Simulation summary

Q: What does r²SCAN give for CaMgPtGa (Cmc2₁, No. 36)?
A: The volume is 20.6 Å³ per atom.

Q: What does MS2 give for full-Heusler Co₂VGa?
A: The volume is 11.7 Å³ per atom.
When Co2VGa (Fm-3m) is measured, the volume is 12.08 Å³/atom (diffraction).

Q: What does r2SCAN+D3(BJ) give for Y₄AlGaSi₄ (C2/m, No. 12)?
A: The volume is 20.1 Å³ per atom.

Task: estimate the GGA-PBEsol result for La2OS2 (Ibam).
Answer: volume 21.7 Å³ per atom

Task: estimate the GGA-PBEsol result for MgLiCuGeSTe₃ (P1, No. 1).
Answer: volume 26.3 Å³ per atom

Q: What does HSEsol give for ordered Mg₀.₆Zn₀.₂Cd₀.₂ (Imm2, No. 44) (at 1 GPa)?
A: The volume is 20.3 Å³ per atom.

Q: What does MACE-MPA-0 (machine-learned potential) give for TiNbC (P3m1, No. 156) (3 + 3 superlattice)?
A: The volume is 13.7 Å³ per atom.

Task: estimate the r2SCAN+rVV10 result for SbPO₂F₆ (P1̄, No. 2).
Answer: volume 13.6 Å³ per atom

Q: What does r2SCAN+U give for YFeSc2O6 (Pna21)?
A: The volume is 12.5 Å³ per atom.

Task: estimate the r²SCAN result for HfZrO (Cmmm, No. 65).
Answer: volume 15.7 Å³ per atom

Task: estimate the BEEF-vdW result for Zn₂SnSiBiAs₃ (P1, No. 1).
Answer: volume 26.9 Å³ per atom

Task: estimate the mBEEF result for AISe (R3̄m, No. 166).
Answer: volume 22.9 Å³ per atom
Experimentally, AgInSe2 (I-42d) has a volume of 27.00 Å³/atom (diffraction).

Task: estimate the r2SCAN+U result for MgTi₂O₄ (P2₁, No. 4).
Answer: volume 11.0 Å³ per atom

Q: What does r2SCAN+rVV10 give for AgCdInSe₃ (Cm, No. 8)?
A: The volume is 27.9 Å³ per atom.

Task: estimate the r²SCAN result for Sc₃CoIn₃Ge₂ (P6̄2m, No. 189).
Answer: volume 19.3 Å³ per atom

Task: estimate the HSE result for SnGeSi (Imm2, No. 44) (remark: doubtful: it relaxed to a cell whose proportions differ from the given one's by over 8%).
Answer: volume 20.2 Å³ per atom